r2SCAN+rVV10 run on YMnSbO (P4/nmm, No. 129) finished: magnetic moment = 0.0 μB/atom
DFT-r2SCAN run on CaTl₂Pb (P4mm, No. 99) finished: share of sunlight that a flat surface absorbs = 16 %, plasmonic quality −ε1/ε2 at 532 nm = 1.90, reflectance at 532 nm = 80 %, transmittance of daylight through a film 10 nm thick = 30 %, contrast of the reflectance between polarisations at 532 nm = 1 points, ratio of the second-greatest to the greatest of the three principal plasma energies = 0.89
DFT-r2SCAN run on Eu₅Nb₄O₁₆(AsO₄) (I4₁/a, No. 88) (remark: the magnetic order is undecided) finished: magnetic moment = 0.0 μB/atom
DFT-r2SCAN run on MgMn2Ni3Sb3 (Imm2) finished: volume = 17 Å³/atom
PBEsol run on In2O3: In2O3 with 3 O and 1 H added, in charge state −1, structure 56dfc8 finished: energy from the start = 0.07 eV
DFT-HSE06 run on CsInCl₃ (Fm3̄m, No. 225) finished: theoretical band gap = 2.2 eV [lab value: CsInCl3 (charge-ordered distorted double perovskite, I4/m): optical gap 2.9 eV (300 K, optical absorbance in diamond anvil cell)]
DFT-r2SCAN run on LiHf₂AsS₃ (P1̄, No. 2), nonmagnetic calculation finished: formation energy = -1.5 eV/atom
DFT-r2SCAN run on KLaHf₂S₆ (Cm, No. 8) finished: density = 4.01 g/cm³, cohesive energy = 5.47 eV/atom
HSE06@PBE run on MgZnSe₂ (P3m1, No. 156) finished: theoretical smallest direct gap = 2.654 eV
r2SCAN, averaged at 300 K run on GaTeCl (Pnnm, No. 58) finished: mean hole mass = 0.492 mₑ
r2SCAN+D4 run on SOCl2·H2O (P21) finished: energy above competing phases = 48 meV/atom
linear response in PBEsol run on HfTiSi (I4/mmm, No. 139) finished: electron-phonon coupling λ = 0.50
DFT-r2SCAN run on KSbS₂ (C2/c, No. 15) finished: theoretical band gap = 1.8 eV [lab value: band gap 1.67 eV (polycrystal, 300 K, database entry flagged as not calculated)]
DFT-r2SCAN run on LiNi₂TiO₆ (R3, No. 146) finished: density = 4.78 g/cm³, cohesive energy = 5.03 eV/atom
DFT-HSE06 run on Li₂HgSnSe₄ (I4̄, No. 82) finished: magnetic moment = 0.0 μB/atom
DFT-r2SCAN run on KBi₂VO₆ (R3, No. 146) finished: electronic permittivity = 6.11, lowest optical vibration at Γ = 86 cm⁻¹, highest vibration at Γ, with the longitudinal shift = 762 cm⁻¹, mean frequency of the polar vibrations = 113 cm⁻¹